Computed values

Formula & Space group & Case & Method & Cell volume per atom [Å³/atom] & expt. \\
\hline
Ti3ZrRu4 & Pmmm & - & DFT (r2SCAN) & 15 & - \\
Ti$_{4}$Ni$_{4}$In$_{2}$BiSb & I-4, tetragonal & - & DFT-PBEsol & 17 & - \\
TiZn$_{6}$ & R-3m, rhombohedral & - & SevenNet-0 (machine-learned potential) & 16 & - \\
PdCu & R-3m, rhombohedral & at 6 GPa & MEAM (force field) & 13 & PdCu (Pm-3m) at ambient pressure: volume = 13.34 Å³/atom (diffraction) \\
GaAlN$_{2}$ & R-3m, rhombohedral & at 3 GPa & DFT (r2SCAN) & 9 & - \\
Fr$_{2}$CaCl$_{4}$ & I4/mmm, tetragonal & - & MS0 & 37 & - \\
IrAg$_{2}$Cu$_{3}$ & P2/m, monoclinic & - & r²SCAN+rVV10 & 14 & - \\
AlHfBO5 & C2/m & - & DFT (r2SCAN) & 10 & - \\
HfCoNiSi$_{2}$ & Cccm, orthorhombic & -1.2% biaxial strain in the (001) plane & DFT (r2SCAN) & 13 & - \\
Ir$_{2}$InGe & P4/mmm, tetragonal & - & MS-PBEl & 15 & - \\
Bi2ZnF12 & P-1 & - & r²SCAN+rVV10 & 13 & - \\
Sr$_{2}$Ni$_{2}$Si$_{5}$Ge & Amm2, orthorhombic & at 2 GPa & DFT (r2SCAN) & 17 & - \\
La$_{3}$MgAlSe$_{7}$ & P6$_{3}$, hexagonal & - & r²SCAN+rVV10 & 26 & - \\
Cu$_{16}$Zn$_{8}$ThGe$_{7}$S$_{32}$ & Cm, monoclinic & - & B3LYP & 20 & - \\
BaCaPd$_{2}$Al$_{4}$ & Amm2, orthorhombic & - & rVV10 & 23 & - \\
anti-bixbyite Ca$_{3}$N$_{2}$ & - & - & DFT (r2SCAN) & 19 & - \\
Ca$_{2}$Zn$_{4}$Al$_{3}$Ga & C222, orthorhombic & - & DFT (LDA) & 18 & - \\
Sn$_{3}$AsS$_{2}$ & I4/mmm, tetragonal & - & DFT (r2SCAN) & 24 & - \\
Mg10Si3O14F4 & Pnnm & - & DFT (r2SCAN) & 10 & volume = 9.83 Å³/atom (diffraction) \\
Rb$_{3}$La$_{2}$AcSe$_{6}$ & C2/m, monoclinic & - & r²SCAN+rVV10 & 34 & - \\
Ir$_{2}$FeSi & Cmcm, orthorhombic & - & DFT (r2SCAN) & 14 & - \\
LiMoO$_{2}$ & C2/m, monoclinic & - & r²SCAN+U & 10 & - \\
YTiN & P4/nmm & - & MACE-MPA-0 (machine-learned potential) & 16 & - \\
BaWCu$_{2}$ & P-3m1, trigonal & - & DFT (r2SCAN) & 24 & - \\